DFT results

At the MACE-MPA-0 (machine-learned potential) level, Sc2NbVO8 (space group #119) shows a lowest optical phonon frequency at Γ (imaginary shown as negative) of -101.2 cm^-1. According to r²SCAN+rVV10, In2VTe4 (space group #164) has a magnitude of m_s(V) with SOC of 2.60 μ_B. At the r²SCAN+rVV10 level, RbUI4 (space group #12) shows a net magnetic moment μ of 0.00 μB per atom. At the r²SCAN level, TaNb (space group #227) shows a volume-normalized absorption cross section of a small nanosphere in water (400–700 nm) of 15 μm²/μm³ and a volume-normalized absorption cross section of a small nanosphere in water (700–1350 nm) of 4.5 μm²/μm³. At the r²SCAN+rVV10 level, Sr2Au2Bi (space group #127) shows a volume-normalized absorption cross section of a small nanosphere in water (400–700 nm) of 26 μm²/μm³ and a volume-normalized absorption cross section of a small nanosphere in water (700–1350 nm) of 6.2 μm²/μm³. At the r²SCAN level, SrFeN3 (space group #63) (remark: has imaginary modes; without LO-TO splitting) shows a top zone-centre optical mode of 1584 cm^-1. At the M11 level, HgZn5S5Se (space group #156) (uniaxially strained by -1.6% along [0001]) shows a calculated lowest direct band-gap energy E_dir of 6.740 eV and a median photon energy hν for optical transitions of 12.05 eV. According to r²SCAN, HfCu (space group #67) has a DOS within ~0.4 eV of E_F of 0.505 states/eV per atom. According to perturbation theory (r²SCAN), Sc2O2S (space group #194) has an electronic relative permittivity ε_el provided to AMSET of 5.8. According to r²SCAN, Cr3N2 (space group #139) has an electronic DOS at the Fermi energy of 0.10 per eV per atom. At the r²SCAN level, InF3 (space group #167) shows a stiffness coefficient c11 of 41.2 GPa, a stiffness coefficient c12 of -8.5 GPa, a stiffness coefficient c13 of 23.1 GPa, a stiffness coefficient c33 of 72.4 GPa, a stiffness coefficient c44 of 41.5 GPa and a stiffness coefficient c14 of -19.5 GPa. According to r²SCAN, CsMoHP2O9 (space group #14) has a stiffness coefficient c46 of 2.0 GPa. At the r²SCAN level, BaWO4 (space group #14) (600 K) shows a phonon frequency at which cumulative κ_lat reaches 50% of the total of 44 cm^-1 and a phonon frequency at which cumulative κ_lat reaches 90% of the total of 379 cm^-1. According to PBEsol+DMFT, AlMnNi2C (space group #123) has a largest screened d-shell local moment in the paramagnetic phase of 0.968 μ_B, a highest instantaneous on-site magnetic moment of the d electrons of 2.143 μ_B and an effective mass enhancement of 2.095. At the MACE-MPA-0 (machine-learned potential) level, Pt4Si5 (space group #139) (remark: doubtful: it relaxed to a cell whose proportions differ from the given one's by over 8%) shows a formation enthalpy of -0.08 eV per atom. According to HISS+SOC, BaSrSe2O8 (space group R-3) has an elastic stiffness c13 of 32.33 GPa, an elastic stiffness c33 of 47.22 GPa, an elastic stiffness c44 of 31.62 GPa, a ν_VRH of 0.307, a polycrystalline P-wave velocity of 3.893 km s⁻¹ and a S-wave velocity of the polycrystalline material of 2.055 km s⁻¹. According to r²SCAN, RbLa2NbO6 (space group #12) has a single-axis rms displacement u_rms (Rb, 0 K) of 0.046 angstrom, a single-axis rms displacement u_rms (La, 0 K) of 0.033 angstrom, a single-axis rms displacement u_rms (Nb, 0 K) of 0.033 angstrom and a single-axis rms displacement u_rms (O, 0 K) of 0.059 angstrom. According to Boltzmann equation in r²SCAN, layered LiNbO2 has an off-diagonal share of the lattice thermal conductivity at 300 K from r2SCAN Boltzmann transport of 0.75 %, a lattice thermal conductivity anisotropy ratio κ_max/κ_min at 300 K (BTE, r2SCAN) of 5.21, a lowest directional κ_L at 300 K (r2SCAN, phonon BTE) of 5.34 W/(m K), a mean fractional phonon linewidth at T = 300 K from r²SCAN Boltzmann transport calculations of 1.54 % and a κ_l,avg at T = 300 K (r²SCAN) of 20.3 W/(m K). According to r²SCAN, NdBi2O4Br (space group #123) (600 K) has a median mean free path (MFP) of heat-conducting phonons of 15 nm, a median phonon group velocity (heat-carrying modes) of 2.1 km s⁻¹ and a thermal-conductivity-weighted median phonon lifetime of 6.9 ps. According to r²SCAN+U+rVV10, CsMnPuCl6 (space group P312) has a ΔE_hull of 70 meV/atom, a crystal density of 3.46 g/cm^3 and a SOC-corrected formation energy of -2.100 eV per atom. According to r²SCAN+D3(BJ)-ATM, NaSrAt3 (space group #194) (at p = 3 GPa) (remark: without LO-TO splitting) has a top zone-centre optical mode of 196 cm^-1. According to r²SCAN, Zr12Sn2TcSiO32 (space group #1) has a formation enthalpy of -3.27 eV per atom. At the r²SCAN+U level, NiInAtO6 (space group #102) shows an At–O nearest-neighbor distance of 2.01 angstrom, a Ni–O nearest-neighbor distance of 2.05 angstrom and an In–O nearest-neighbor distance of 2.13 angstrom. According to r²SCAN, Sc4GaC2Bi (space group #187) has a bulk modulus B of 96 GPa. According to r²SCAN shifted to the HSE06 gap, SrAl2O4 (space group #62) has a lowest photon energy with direct absorption coefficient α_dir ≥ 1 μm⁻¹ of 6.84 eV, a calculated E_onset − E_g of 0.59 eV, a lowest photon energy with direct absorption coefficient α_dir ≥ 10 μm⁻¹ of 7.65 eV, a direct contribution to the absorption coefficient at 589 nm of 0.00 per μm and a maximum theoretical PV efficiency for a 0.5-micrometer-thick absorber (direct absorption only) of 0.0 %. At the r²SCAN level, the (Y_Al + Ca_Al) complex in alpha-Al2O3 shows a charge-state transition level (+2/+1) referenced to the VBM of -0.24 eV, a charge-state transition level (+1/0) referenced to the VBM of 0.02 eV and a charge-state transition level (0/−1) referenced to the VBM of 0.63 eV. At the r²SCAN level, SrPd2Zn3 (space group P6/mmm) shows an unscreened Drude plasma energy of 6.20 eV, a smallest principal Drude plasma energy ħω_p of 5.17 eV, a ħω of the lowest plasmon of 11.66 eV, a plasmonic figure of merit −ε′/ε″ at 633 nm of 1.3, an α_s (opaque sample) of 30 % and a visible light transmittance of a 10 nm film of 46 %. According to HSE, Fe on Mg's site in amorphous CaMgSi2O6 (mean over sites) (remark: this method failed its lab check; a learned potential made the glass; HSE06 spreads holes too much in silica; the carrier often lies away from the defect) has a charge-state transition level (+2/+1) referenced to the VBM of 0.24 eV and a charge-state transition level (+2/+1) under the CBM of 5.49 eV. According to r²SCAN, BaMgNiGa2 (space group #123) has a lightness (L*) of 80, an a* (CIELAB colour) of -2, a CIELAB yellow-blue coordinate b* of 2 and a C* of 3. According to r²SCAN+D4, LaZn3As3 (space group #62) has a volume per atom of 21.1 Å3/atom. When it is measured, the volume is 21.41 Å³/atom (296 K, diffraction). At the r²SCAN level, La2NiGa2 (space group C2/m) shows a stiffness coefficient c44 of 13.7 GPa, a stiffness coefficient c55 of 35.7 GPa, a stiffness coefficient c66 of 9.0 GPa, a stiffness coefficient c15 of -2.0 GPa, a stiffness coefficient c25 of -2.1 GPa and a stiffness coefficient c35 of -10.3 GPa. At the r²SCAN+rVV10 shifted to the HSE06 gap level, CsRb2BAs2 (space group #15) shows a calculated E_onset − E_g of 0.44 eV, a lowest photon energy with direct absorption coefficient α_dir ≥ 10 μm⁻¹ of 2.69 eV, a direct contribution to the absorption coefficient at 589 nm of 0.00 per μm and a maximum theoretical PV efficiency for a 0.5-micrometer-thick absorber (direct absorption only) of 8.9 %.